Calculated properties

crystal & symmetry & system & theory & remark & result & lab value \\
\hline
Al2 B2 Ca1 O7 & R-3c & absolute temperature 300 K & DFT-r2SCAN & - & lattice thermal conductivity 4.5 W/(m K); isotopically pure lattice thermal conductivity 4.5 W/(m K); lattice thermal conductivity in 100 nm grains 3.6 W/(m K); lattice thermal diffusivity 2.3 mm²/s; isochoric heat capacity 1.94 MJ/(m³ K); heat capacity weighted anharmonic linewidth percent of frequency 2.3 & - \\
tetragonal zircon BiVO4 & - & absolute temperature 300 K & DFT-r2SCAN & - & lattice thermal conductivity (a) 1.6 W/(m K); lattice thermal conductivity (b) 1.6 W/(m K); lattice thermal conductivity (c) 2.4 W/(m K) & BiVO4 (C2/c): thermal conductivity 1.74 W/(m K) (polycrystal, 96% dense, 295 K, laser flash diffusivity with DSC heat capacity) \\
type-IV clathrate Si & P6/mmm & at 300 K & DFT-r2SCAN & - & lattice thermal conductivity 49 W/(m K); isotopically pure lattice thermal conductivity 52 W/(m K); lattice thermal conductivity in 100 nm grains 9.8 W/(m K); lattice thermal diffusivity 34 mm²/s; isochoric heat capacity 1.44 MJ/(m³ K); heat capacity weighted anharmonic linewidth percent of frequency 0.27 & Si (Fd-3m): thermal conductivity 150 W/(m K) (bulk) \\
CaCu3Ga2Ta2O12 & Pn-3 & at 600 K & DFT-r2SCAN & - & lattice thermal conductivity 3.9 W/(m K); isotopically pure lattice thermal conductivity 3.9 W/(m K); lattice thermal conductivity in 100 nm grains 3.0 W/(m K); lattice thermal diffusivity 1.0 mm²/s; isochoric heat capacity 3.71 MJ/(m³ K); heat capacity weighted anharmonic linewidth percent of frequency 3.9 & - \\
CsDyCdSe3 & Cmcm & at 600 K & r2SCAN+rVV10 & - & lattice thermal conductivity 0.67 W/(m K); isotopically pure lattice thermal conductivity 0.67 W/(m K); lattice thermal conductivity in 100 nm grains 0.59 W/(m K); lattice thermal diffusivity 0.50 mm²/s; isochoric heat capacity 1.33 MJ/(m³ K); heat capacity weighted anharmonic linewidth percent of frequency 4.5 & - \\
CoTi4(PO4)6 & R-3 & at 600 K & r2SCAN+U & - & lattice thermal conductivity (a) 1.9 W/(m K); lattice thermal conductivity (b) 1.9 W/(m K); lattice thermal conductivity (c) 1.5 W/(m K) & - \\
B36 C1 Ca2 Si9 & Cm & absolute temperature 600 K & DFT-r2SCAN & metallic, and in good metals electrons carry most of the heat; the lattice part leaves out scattering by electrons, so may be too high & lattice thermal conductivity (a) 14 W/(m K); lattice thermal conductivity (b) 11 W/(m K); lattice thermal conductivity (c) 14 W/(m K) & - \\
Li4 O6 Rh1 Sb1 & C2 & absolute temperature 300 K & DFT-r2SCAN & - & lattice thermal conductivity 3.5 W/(m K); isotopically pure lattice thermal conductivity 3.5 W/(m K); lattice thermal conductivity in 100 nm grains 2.7 W/(m K); lattice thermal diffusivity 1.0 mm²/s; isochoric heat capacity 3.36 MJ/(m³ K); heat capacity weighted anharmonic linewidth percent of frequency 6.0 & - \\
Ga2Se2S & Cc & at 600 K & DFT-r2SCAN & - & lattice thermal conductivity 1.8 W/(m K); isotopically pure lattice thermal conductivity 1.8 W/(m K); lattice thermal conductivity in 100 nm grains 1.2 W/(m K); lattice thermal diffusivity 1.1 mm²/s; isochoric heat capacity 1.67 MJ/(m³ K); heat capacity weighted anharmonic linewidth percent of frequency 3.2 & - \\
Al1 As1 O6 V1 & P42nm & absolute temperature 300 K & r2SCAN+U & - & lattice thermal conductivity (a) 22 W/(m K); lattice thermal conductivity (b) 22 W/(m K); lattice thermal conductivity (c) 25 W/(m K) & - \\
Co1 Ge1 Te3 & R-3 & absolute temperature 300 K & r2SCAN+rVV10 & - & lattice thermal conductivity (a) 15 W/(m K); lattice thermal conductivity (b) 15 W/(m K); lattice thermal conductivity (c) 1.6 W/(m K) & - \\
B7 Br1 Cr3 O13 & F-43c & absolute temperature 600 K & r2SCAN+U & - & lattice thermal conductivity 3.4 W/(m K); isotopically pure lattice thermal conductivity 3.4 W/(m K); lattice thermal conductivity in 100 nm grains 2.9 W/(m K); lattice thermal diffusivity 0.94 mm²/s; isochoric heat capacity 3.61 MJ/(m³ K); heat capacity weighted anharmonic linewidth percent of frequency 8.0 & - \\